| compound | space group | system | theory | incompressibility [GPa] | experiment |
|---|---|---|---|---|---|
| orthorhombic MnPd6Pt5 | Cmmm, #65 | - | r2SCAN | 211 | - |
| Zr2Ge3 | Pmmn | - | r2SCAN | 121 | - |
| rhombohedral HfCoSi | R-3m, #166 | - | PBEsol | 158 | - |
| rhombohedral PtBi2Se | R-3m, #166 | - | r2SCAN+rVV10 | 85 | - |
| perovskite KMgF3 | - | - | PBE | 66 | bulk modulus = 75.6 GPa (298 K, ultrasonic pulse superposition) |
| cubic ordered ZnTe0.125Se0.875 | F-43m, #216 | - | r2SCAN | 63 | - |
| tetragonal Rh4CuZnGa2 | P4/mmm, #123 | - | PET-MAD-S 1.6 (machine-learned potential) | 188 | - |
| rhombohedral VTa2SiC4 | R3m, #160 | - | SevenNet-l3i5 (machine-learned potential) | 297 | - |
| orthorhombic CaCo5Zn7 | Imm2, #44 | - | r2SCAN | 112 | - |
| orthorhombic BaSrSi | Pnma, #62 | - | r2SCAN | 24 | - |
| tetragonal LiCd3Ta2Pd18 | I4mm, #107 | - | PET-OMAD-S (machine-learned potential) | 169 | - |
| orthorhombic TaIrSi | Pnma, #62 | - | r2SCAN | 279 | - |
| monoclinic La4NbAs2Te | P2/m, #10 | on the lattice of La4SbAs2Te | PBEsol | 51 | - |
| orthorhombic Y3Au4In2 | Amm2, #38 | - | r2SCAN | 95 | - |
| trigonal CaScNi2Ga2 | P-3m1, #164 | - | HSE06 | 74 | - |
| Ca2BiF | P21/c | - | r2SCAN+rVV10 | 44 | - |